## ordered Sn$_{0.375}$Si$_{0.125}$Ge$_{0.5}$ (space group Amm2, orthorhombic), -0.5% isotropic strain within the (100) plane
r2SCAN meta-GGA results
lowest zone-centre optic mode frequency (negative when imaginary): 44.50 cm^-1

## Pd$_2$Au$_3$Sn$_8$ (space group P2/m, monoclinic)
r2SCAN meta-GGA results
EFG tensor eigenvalue V$_{zz}$ for Pd: -4.70 ×10²¹ V/m²
palladium electric field gradient (EFG) asymmetry parameter: 0.85
Pd NQCC (absolute value): 75.0 MHz
highest pure quadrupole resonance frequency of palladium: 20.3 MHz

## dinickel boride (space group I4/mcm, tetragonal), (112) facet, spin-unpolarized
r2SCAN meta-GGA results
vacuum work function: 4.88 eV

## NaCrW$_2$O$_8$ (space group P2/c, monoclinic)
r²SCAN+U results
compression modulus: 105 GPa

## Ca$_2$Ni$_2$Ga (space group C2/c, monoclinic)
r2SCAN meta-GGA results
avg. Bader charge (Ca): 1.29 e
avg. Bader charge (Ni): -0.98 e
avg. Bader charge (Ga): -0.63 e

## ZnGa(CN$_2$)N (space group Pmc2$_1$, orthorhombic)
r²SCAN+rVV10 results
magnetization M: 0.00 μ_B/atom

## KSbP2Se6 (space group P21)
r²SCAN+rVV10 results
elastic constant C$_{46}$: 3.2 GPa

## BaPtGe$_2$ (space group Cmcm, orthorhombic)
r2SCAN meta-GGA results
interband ε$_2$ averaged over 800–2500 nm: 22

## Ti2RhPtCu2Al2 (space group P-4m2)
r2SCAN meta-GGA results
density of states at the Fermi level: 0.68 per eV per atom

## RhPtCuIn (space group F-43m)
r2SCAN meta-GGA results
bare plasma frequency ω$_{pl}$: 5.16 eV
v$_F$,rms: 7.98 ×10⁵ m/s
ρ$_{0λ}$ product: 16.2 ×10⁻¹⁶ Ω m²

## C$_8$H$_{14}$B$_2$F$_8$N$_2$ (space group P2$_1$/c, monoclinic)
r²SCAN+rVV10 shifted to the HSE06 gap results
static refractive index n(0): 1.54
high-frequency relative permittivity: 2.36
refractive index n (λ = 589 nm): 1.56
long-wavelength Δn: 0.103
birefringence Δn at 589 nm: 0.119
Abbe coefficient: 28

## K$_2$LiAlH$_6$ (space group R-3m, rhombohedral), substitutional magnesium on the aluminum site, 3a site (0, 0, 0), in equilibrium with the host's decomposition products
r²SCAN with HSE06 band edges results
formation energy in the +1 charge state with the Fermi level at the valence band maximum: 0.39 eV
formation energy in the -1 charge state with the Fermi level at the valence band maximum: 3.02 eV

## TlSrIO6 (space group P-31c)
r2SCAN meta-GGA results
6s orbital population per Tl atom (occupied states): 0.8
Tl 6s-band center vs. VBM (occupied states): -5.35 eV
6p orbital population per Tl atom (occupied states): 0.7
Tl 6p-band center vs. VBM (occupied states): -3.12 eV
5p orbital population per I atom (occupied states): 1.4
I 5p-band center vs. VBM (occupied states): -5.67 eV

## NbVW$_6$ (space group P4/mmm, tetragonal)
r2SCAN meta-GGA results
remark: metallic, and in good metals electrons carry most of the heat
ratio of bulk to shear moduli (K/G): 2.27
longitudinal sound velocity: 5.26 km s⁻¹
sound velocity v$_T$ (shear mode): 2.77 km s⁻¹
mean sound velocity v$_m$: 3.10 km s⁻¹
Debye temperature: 368 K
lower limit of lattice thermal conductivity: 0.96 W m⁻¹ K⁻¹

## HgCd4Te5 (space group R3m)
r²SCAN+rVV10 results
5p orbital population per Te atom (occupied states): 5.0
Te 5p-band center vs. VBM (occupied states): -2.15 eV

## lanthanum oxide bromide (space group P4/nmm, tetragonal)
r2SCAN meta-GGA results
vib. free energy (50 K): 37 meV atom⁻¹
vib. free energy (100 K): 32 meV atom⁻¹
vib. free energy (200 K): 13 meV atom⁻¹
vib. free energy (298 K): -16 meV atom⁻¹
vib. free energy (600 K): -147 meV atom⁻¹
vib. free energy (1000 K): -380 meV atom⁻¹

## Y6GeP2Se3 (space group C2/m)
r2SCAN meta-GGA results
unscreened plasma energy of the conduction electrons: 4.08 eV
unscreened plasma energy (minimum over polarisation directions): 3.71 eV
lowest bulk plasmon energy: 16.48 eV
solar absorptivity of the opaque material: 63 %
visible light transmittance of a 10 nm film: 55 %
hyperbolic bandwidth: 0.00 eV

## Y$_2$IrSi (space group Amm2, orthorhombic)
r2SCAN meta-GGA results
hyperbolic bandwidth: 0.00 eV
interband ε$_2$ averaged over 800–2500 nm: 37

## gallium(III) antimonide (space group R-3m, rhombohedral)
DFT-LDA results
enthalpy of formation: -0.06 eV per atom
measured: GaSb (F-43m): formation enthalpy = -0.217 eV per atom

## amorphous Si67La33 oxynitride with 55% N
r²SCAN+rVV10 results
remark: a learned potential made the glass; this method failed its lab check; its conductivities tend to be low
κ$_{AF}$(300 K): 0.737 W m⁻¹ K⁻¹
thermal diffusivity κ/(ρc) at 300 K: 0.371 mm²/s

## AgBi$_3$Te$_4$ (space group I4/mmm, tetragonal)
DFT (PBEsol) results
density of states N(E) averaged over approximately E$_F$ ± 0.4 eV: 0.500 states/eV per atom
highest Γ-point phonon frequency of the simulation cell: 120.8 cm^-1

## ZrNi2 (space group Fd-3m)
r2SCAN meta-GGA results
calculated density: 8.381 g/cm3
mean nearest-neighbor separation: 2.586 Å
a-axis lattice constant: 6.915 Å
Ni-site bond length averaged over the 6 nearest neighbours: 2.445 Å
measured: a = 6.902 Å (C15, X-ray diffraction)

## Ag0.233Cu0.767GaO2 (space group R-3m), random alloy
HSE06 hybrid DFT results
calculated band gap E$_g$: 2.28 eV

## Ba3NpO6 (space group C2/m)
r2SCAN meta-GGA results
shortest Np–O distance: 2.07 Å
shortest Ba–O distance: 2.60 Å